DFT results

PET-OMat, Reuss's bound at 300 K, on a structure that the potential relaxed and DFT didn't gives spinel Cr2S4Zn [No. 227] a compression modulus of 84 GPa. In experiments on it, the bulk modulus is 96 GPa (300 K, synchrotron powder XRD in a diamond anvil cell with helium).
r²SCAN+rVV10 gives BeCl4CsRb [No. 11] an effective mass of holes in the b direction of 1.0 m_e and a hole effective mass along the a axis of 7.2 m_e.
r2SCAN predicts that MgNi9Ta2 [No. 123] has an unscreened free-electron (Drude) plasma energy of 2.17 eV, a lowest unscreened intraband plasma energy over electric-field directions of 1.68 eV, an energy of the lowest plasmon mode of 16.14 eV, a solar absorptance of an opaque sample of 38 %, a visible light transmittance of a 10 nm film of 12 % and a spectral width of the hyperbolic regime of 0.00 eV.
r²SCAN+rVV10 predicts that AgCaSb [No. 186] has a volume per atom of 25 A^3/atom. When AgCaSb (Pnma) is measured, the volume is 24.75 Å³/atom (diffraction).
r²SCAN+rVV10 predicts that LaRbS2 [No. 166] has a phonon cut-off frequency ν_max of 286 1/cm, a maximum ωLO(Γ) of 286 1/cm, a mean phonon frequency of 146 1/cm, a first-moment Debye temperature of 280 K, a largest phonon band gap of 21 1/cm and a zero-point energy (ZPE) of 27.2 meV/atom.
r2SCAN gives Au4Ba2Ge3Mg [No. 115] (remark: metallic, and in good metals electrons carry most of the heat) a bulk-to-shear modulus ratio of 2.50, a longitudinal wave speed cL of 3.33 km/s, a S-wave velocity VS of 1.70 km/s, an average elastic wave velocity vm of 1.91 km/s, a Debye temperature of 200 K and a κ_min of 0.46 W m-1 K-1.
r2SCAN gives Ca2O6RhV [No. 14] an Eg (r2SCAN, no SOC) of 0.61 eV.
r²SCAN with HSE06 band edges gives S vacancy in CdZnS2 [P-4m2] (remark: further charges may be stable) a zero-phonon line for hole capture in charge state +1 of 1.44 eV, a lattice relaxation energy for hole capture by the +1 charge state of 1.35 eV, a mean energy of the phonons coupled to hole capture by a centre of charge +1 of 12 meV, a lower-bound Huang-Rhys factor for capture of a hole by the defect with charge +1 of 114.4 and a classical hole capture barrier (q = +1) of 0.00 eV.
r2SCAN gives Au2LaO4 [No. 15] an electron effective mass of 6.40 m_e.
r²SCAN+U predicts that Cu2Pd3O8 [C2/m] has an average Bader volume of Cu of 10.1 Å³, an average Bader volume of Pd of 10.8 Å³ and an average Bader volume of O of 11.4 Å³.
r²SCAN + SOC predicts that holes in TiPdGe [Pnma] (remark: The undoped crystal's own electrons and holes change the coefficient by 10 μV/K or more up to 10²⁰ per cm³ at 300 K, up to 10²¹ at 600 K and up to 10²¹ at 900 K, and the second set's often at heavier doping and lower temperature too. Those values hang on the overlap, and on giving electrons and holes the same relaxation time. HSE06 gives these bands no gap) has a Seebeck coefficient S at T = 600 K and doping concentration 1e+18 cm⁻³ of 18 μV/K, a Seebeck coefficient S at T = 600 K and doping concentration 1e+19 cm⁻³ of 19 μV/K, a Seebeck coefficient S at T = 600 K and doping concentration 1e+20 cm⁻³ of 32 μV/K and a Seebeck coefficient S at T = 600 K and doping concentration 1e+21 cm⁻³ of 85 μV/K.
r²SCAN+SOC predicts that AgAuIn2Bi2 [F222] has a volume per atom of 25 A^3/atom.
r²SCAN+rVV10 gives Bi2NaRb2Zn [No. 72] a net spin moment μS from a spin-orbit calculation of 0.00 μB per formula unit.
r2SCAN predicts that Fe3Rh [No. 71] has a wavelength of the reflectance dip of 420 nm and a reflectance at the local minimum of the reflection spectrum of 52 %.
r²SCAN+rVV10 predicts that amorphous Ta-Ti-Ge-O (cation ratio Ta:Ti:Ge = 46:38:16) (remark: a learned potential made the glass; this method failed its lab check; its conductivities tend to be low) has a diffuson thermal conductivity (Allen-Feldman) at room temperature of 0.752 W m-1 K-1 and a thermal diffusivity D at room temperature of 0.332 mm²/s.
r2SCAN predicts that Ag2Ba3Ge2 [No. 12] has an average Bader volume of Ba of 30.3 Å³, an average Bader volume of Ag of 30.0 Å³ and an average Bader volume of Ge of 36.8 Å³.
r²SCAN+rVV10 shifted to the HSE06 gap gives HI2Tb [No. 160] a refractive index in the long-wavelength limit of 2.32, an electronic dielectric constant of 5.40, a RI at 589 nm of 2.43, a birefringence in the long-wavelength limit of 0.025, a Δn(589 nm) of 0.040 and a Vd of 16.
HSE06 predicts that PtSSe2Y4 [No. 10] has a calculated electronic band gap of 0.0 eV.
r2SCAN predicts that Co3Pt3V2 [No. 47] has a density of states at the Fermi energy including spin-orbit interaction of 0.70 per eV per atom and a cohesive energy including spin-orbit coupling of 5.16 eV per atom.
EAM (force field) predicts that TaPt [P4/nmm] (remark: doubtful: it relaxed to a cell whose proportions differ from the given one's by over 8%) has a Hill-averaged shear modulus GH of 44.74 GPa, a Hill-averaged Young's modulus of 124.5 GPa, a ΔE (vs. P4/mmm phase) of -106.8 meV/atom and a Poisson's ratio (Hill) of 0.392.
r²SCAN shifted to the HSE06 gap gives CaCd2F6 [No. 136] an optical absorption edge at 1 μm⁻¹ (direct transitions only) of 6.80 eV, a calculated onset energy in excess of the band gap Eg of 0.83 eV, an optical absorption edge at 10 μm⁻¹ (direct transitions only) of 7.34 eV, a direct absorption coefficient at 589 nm of 0.00 per μm and a theoretical maximum power conversion efficiency of a 0.5 μm thick solar cell from direct absorption of 0.0 %.
r2SCAN predicts that GeNNiSr [No. 129] has a Drude plasma frequency of 2.95 eV, a square root of the mean-square Fermi velocity of 4.23 ×10⁵ m/s, an interconnect figure of merit ρλ of 26.0 ×10⁻¹⁶ Ω m², a minimum plasma frequency of 2.06 eV, a Drude plasma energy (maximum over directions) of 3.31 eV and a ρλ product along the best axis of 22.3 ×10⁻¹⁶ Ω m².
r2SCAN predicts that AgPdSb4 [No. 123] has a compression modulus of 77 GPa.
r²SCAN+rVV10 predicts that PbRa4Te5 [No. 139] has a distance between the nearest lead and tellurium atoms of 3.35 Å and a distance between the nearest radium and tellurium atoms of 3.44 Å.
HSE06 + SOC gives the Ge/GaPSb (Sb fraction 0.3125) heterojunction, strained to GaAs (110) a VBO (Ge − GaP0.6875Sb0.3125) of 0.416 eV and a calculated band gap Eg of Ge of 0.711 eV.
r2SCAN gives Hf3Sc [No. 44] a modulus of rigidity (G) of 61.0 GPa, an elastic modulus of 151 GPa, a Poisson's ratio (μ) of 0.24, a density of 10.6 g cm⁻³, a bulk modulus (K) of 96.0 GPa and an elastic anisotropy (universal index) of 0.00.
DD-RSH-CAM predicts that the point defect Ga(Ca) in CaGa2Se4 [No. 70] (8a site at (0.12, 0.12, 0.12)) has a (+/0) thermodynamic transition level above the valence band edge of 1.27 eV, a (+/0) thermodynamic transition level below the conduction band edge of 2.26 eV, a (0/-) thermodynamic transition level above the valence band edge of 1.31 eV and a (0/-) thermodynamic transition level below the conduction band edge of 2.23 eV.
HSE06 + SOC gives electrons in PbTi(PO4)2 [C2/c] a Seebeck coefficient S at T = 600 K and doping concentration 1e+18 cm⁻³ of -776 μV/K, a Seebeck coefficient S at T = 600 K and doping concentration 1e+19 cm⁻³ of -577 μV/K, a Seebeck coefficient S at T = 600 K and doping concentration 1e+20 cm⁻³ of -379 μV/K and a Seebeck coefficient S at T = 600 K and doping concentration 1e+21 cm⁻³ of -181 μV/K.
r²SCAN+rVV10 with HSE06 band edges gives Ge on In's site in zinc-blende InP [F-43m] (in the growth that favours it most) an E_f(q = +1, EF = E_VBM) of -0.55 eV and an E_f(q = 0, EF = E_VBM) of 0.86 eV.
r2SCAN predicts that FeZr4 [No. 87] has a volume per atom of 21 A^3/atom.
r2SCAN gives Mg2Ni3Sb3V [No. 9] a formation enthalpy of -0.4 eV per atom.
r2SCAN predicts that IO6RbSn [No. 182] has an electron polaron level depth (E_CBM − ε_pol) of 1.84 eV and a self-trapping energy EST for electrons of 0.48 eV.